Bi<sub>2</sub>O<sub>2</sub>Te (bismuth oxytelluride) (space group No. 139) was studied in r²SCAN+rVV10, where its formation energy equals -1.02 eV per atom. Experimentally, unstrained CdBr2 (R-3m) has a band gap of 4.5 eV. CdCl2-type cadmium bromide (+2.4% (0001) biaxial strain) was studied in r²SCAN+D3(BJ), where its calculated band gap equals 3.13 eV. Within r2SCAN meta-GGA, Be<sub>2</sub>CuIr (space group No. 123) is found to have a resistivity at 300 K of a square wire 8 nm wide in r2SCAN of 19.4 μΩ cm. Within PET-OMAD-S (machine-learned potential), FeSi-type TcSi is found to have a shear modulus (Hill average) of 101.5 GPa, a Young's modulus (Hill average) of 265.4 GPa, an elastic constant C11 of 334.2 GPa, an elastic constant C12 of 176.6 GPa, an elastic constant C44 of 120.3 GPa and a Poisson's ratio (Hill average) of 0.307. Fe<sub>2</sub>Ag<sub>2</sub>TeSe<sub>3</sub> (space group No. 5) was studied in HSE06 hybrid DFT, where its calculated least direct gap equals 1.58 eV and its density equals 5.53 g/cm³. Sn<sub>3</sub>Zn<sub>3</sub>Pt<sub>2</sub>Ni (space group No. 119) was studied in r2SCAN meta-GGA, where its volume equals 18.7 Å³ per atom. Within HSE06 hybrid DFT, ScCuTl<sub>2</sub>Cl<sub>6</sub> (space group No. 225) is found to have a calculated least direct gap of 3.50 eV. Within GW (G0W0 from PBE), Mg<sub>4</sub>SeTe<sub>3</sub> (space group No. 156) (-1.5% biaxial (0001) strain at constant perpendicular cell length) is found to have a calculated band gap of 3.38 eV. Within PET-OMAD-S (machine-learned potential), wurtzite CdTe (space group P63mc) is found to have a lowest optical phonon at the zone centre (negative if imaginary) of 27.24 cm⁻¹. ThLi<sub>2</sub>N<sub>2</sub> (space group No. 164) was studied in r2SCAN meta-GGA, where its magnetic moment equals 0.00 μB per atom. Within DFT (PBEsol), LiBGeO4 (space group I-4) is found to have a lowest optical phonon at the zone centre (negative if imaginary) of 230.9 cm⁻¹, a mean lattice thermal conductivity at 300 K of 19.43 W/(m K), a lattice thermal conductivity across the c axis at 300 K of 19.65 W/(m K), a lattice thermal conductivity along the c axis at 300 K of 18.99 W/(m K) and a mean lattice thermal conductivity at 300 K with a single isotope of each element of 20.19 W/(m K). In experiments on Na2CO3 (C2/m), the highest zone-centre phonon is 1425 cm⁻¹ (film, 80 K, infrared absorption). Na2CO3 (space group Cc) was studied in r2SCAN meta-GGA (remark: without LO-TO splitting), where its highest zone-center phonon equals 1454 cm⁻¹. AlBNP (space group P3m1) (+1% uniaxial strain along [11-20]) was studied in DFT-LDA, where its hole mass (harmonic mean over directions) equals 0.404 m_e, its energy relative to the unstrained cell equals 1.220 meV/atom and its uniaxial stress, positive in tension equals 3.433 GPa. Within r²SCAN+rVV10, RbNaSeO3 (space group P63mc) is found to have a calculated band gap of 5.00 eV. Hg<sub>2</sub>LuNaO<sub>4</sub> (space group No. 13) was studied in r2SCAN meta-GGA, where its volume equals 16.2 Å³ per atom. Cu<sub>3</sub>Ni<sub>3</sub>Co<sub>8</sub> (space group No. 123) (u: 7.3, double counting: fixed, kelvin: 600) was studied in PBEsol+DMFT at 600 K with U = 7.3 eV and a fixed double counting, paramagnetic, where its paramagnet's gap by DMFT equals 0.0 eV, its mass enhancement by DMFT equals 2.4, its electronic heat capacity coefficient γ by DMFT, per formula unit equals 232.4 mJ/(mol K²), its paramagnet's largest lasting local moment along one axis by DMFT equals 1.0 μB and its largest instantaneous local moment along one axis by DMFT equals 1.67 μB. TaNbSn (space group I4/mmm) was studied in r2SCAN meta-GGA, where its formation energy equals -0.05 eV per atom. Within r²SCAN+rVV10, Li2SrSiTe4 (space group I-42m) is found to have a density of 4.48 g/cm³, an energy above competing phases of -3 meV/atom and a cohesive energy of 3.50 eV/atom. Na<sub>4</sub>IF<sub>3</sub> (space group No. 221) was studied in DFT (PBEsol), where its volume equals 19.8 Å³ per atom. NbRuSi (space group F-43m) was studied in DFT (PBEsol), where its lowest optical phonon at the zone centre (negative if imaginary) equals 201.3 cm⁻¹. When Ti3Ni4 (R-3) is measured, the volume is 13.23 Å³/atom (diffraction). Within r2SCAN meta-GGA, Ti3Ni4 (space group R-3) is found to have a volume of 12.8 Å³ per atom. Within r2SCAN meta-GGA, PbHCl (space group No. 129) (remark: doubtful) is found to have an electron effective mass of 0.35 electron masses. Within r²SCAN+rVV10, MgAl2SiAs4 (space group I-4) is found to have a magnetic moment of 0.00 μB per atom. Within r2SCAN meta-GGA, Tl<sub>7</sub>Cs (space group No. 166) is found to have a volume of 35.1 Å³ per atom. Within r2SCAN meta-GGA, CuAgRb<sub>2</sub>F<sub>6</sub> (space group No. 123) is found to have a largest atomic moment of 0.95 μB, a magnetisation of 0.08 T, a size of the spin polarisation at Fermi level of 0.0 % and a lead of parallel spins over the best other order of 10.7 meV per magnetic atom. The (010) surface of W<sub>7</sub>Ti (space group No. 65) (slab thickness = 4.5 Å) was studied in DFT (PBEsol), where its calculated band gap equals 0.00 eV. Within DFT (PBE), Cu2NiSn (space group Cmcm) is found to have a density of states within about 0.4 eV of the Fermi level of 0.455 states/eV per atom. Bi<sub>2</sub>Sr<sub>2</sub>ICl (space group No. 129) was studied in r2SCAN meta-GGA, where its width of the clear window above the lowest plasmon equals 0.00 eV, its width of the hyperbolic range of photon energy equals 2.23 eV, its chroma C* equals 43, its lightness L* equals 81, its redness a* equals -4 and its yellowness b* equals 42. CdSrSbF (space group No. 129) was studied in RPBE, where its lowest optical phonon at the zone centre (negative if imaginary) equals 53.76 cm⁻¹. Within r2SCAN meta-GGA, RuTcMg<sub>2</sub>B<sub>2</sub> (space group No. 22) is found to have a magnetic moment of 0.00 μB per atom. When ZnSr2N2 (I4/mmm) is measured, the volume is 19.24 Å³/atom (diffraction). Within DFT (PBEsol), ZnSr<sub>2</sub>N<sub>2</sub> (space group No. 139) is found to have a volume of 18.5 Å³ per atom. AlIr<sub>2</sub>Lu<sub>2</sub> (space group No. 71) was studied in DFT (PBEsol), where its spin polarisation of the current, negative for the minority spin equals 0.0 % and its difference between the highest and the lowest plasma frequency equals 2.34 eV.